Simulation summary

Crystal  Space group  System  Theory  Remark  Calculated electronic band gap [eV]  measured
Ru3Pu5  I4/mcm  -  r2SCAN meta-GGA  -  0.00  -
Ir2CaAs2  P3_221  -  HSE06 hybrid DFT  -  0.67  -
Gd2CuO4 (gadolinium cuprate)  I4/mmm  -  revPBE+D3  -  0.00  optical gap 1.36 eV
Zn3V2O8 (zinc orthovanadate)  P-1  P = 5 GPa  DFT-LDA  -  2.25  Zn3V2O8 (Cmce) at ambient pressure: band gap 2.96 eV (powder, UV-vis absorption edge with integrating sphere)
ZrS2 (zirconium(IV) sulfide)  I4/m  -  DFT (PBEsol)  -  1.06  ZrS2 (P-3m1): band gap 1.78 eV (single crystal, optical absorption)
Ba3P6O6N8  P-3  -  DD-RSH-CAM with spin-orbit coupling  -  7.43  -
colusite Cu13Ge3WS16  -  -  r2SCAN meta-GGA  -  0.00  -
MoRh2O6  P4_2/mnm  -  HSE06 hybrid DFT  -  0.63  -
Yb2Cs2SbP  P4mm  -  r2SCAN+rVV10  -  0.00  -
Cs2U2O7 (cesium diuranate)  C2/m  +0.75% isotropic strain within the (001) plane  B3PW91  -  3.75  -
ordered Cd0.5Zn0.5Te  Fdd2  -  HSE06 hybrid DFT  -  1.79  -
AlRu4Ti3  Pmmm  -  r2SCAN meta-GGA  -  0.00  -
InTe  Fm-3m  +3% shear strain between [001] and [110]  HSE06 hybrid DFT  -  0.00  unstrained InTe (I4/mcm): band gap 0.22 eV (polycrystal, optical absorption)
YS2H  P2_1/m  -  HSE06 hybrid DFT  -  3.05  -
Nb4As3  Cmcm  -  r2SCAN meta-GGA  -  0.00  -
Cr2ScKO8  P-3m1  -  HSE06 hybrid DFT  -  3.70  -
Nd3Ce5N8  R-3m  -  HSE06 hybrid DFT  4f levels left out  0.00  -
C11H17NO9Zn  P1  -  r2SCAN+rVV10  -  3.41  -
In3YLa2S6  C2/m  -  r2SCAN meta-GGA  -  1.58  -
Bi12Ti0.667Sn0.333O20  I23  substitutionally disordered alloy  HSE06 hybrid DFT  -  3.52  -
Al3InP2As2  Amm2  uniaxially strained by +3.6% along [100]  PBE0  -  2.78  -
Sr4LiSi4N8F  P4nc  -  HSE06 hybrid DFT  -  3.53  -
SrZrxSn1−xO3 (x = 0.25)  Pnma  substitutionally disordered alloy  HSE06 hybrid DFT  -  4.40  -
InSb2Se3  P-3m1  -  r2SCAN+rVV10  without spin-orbit coupling  0.00  -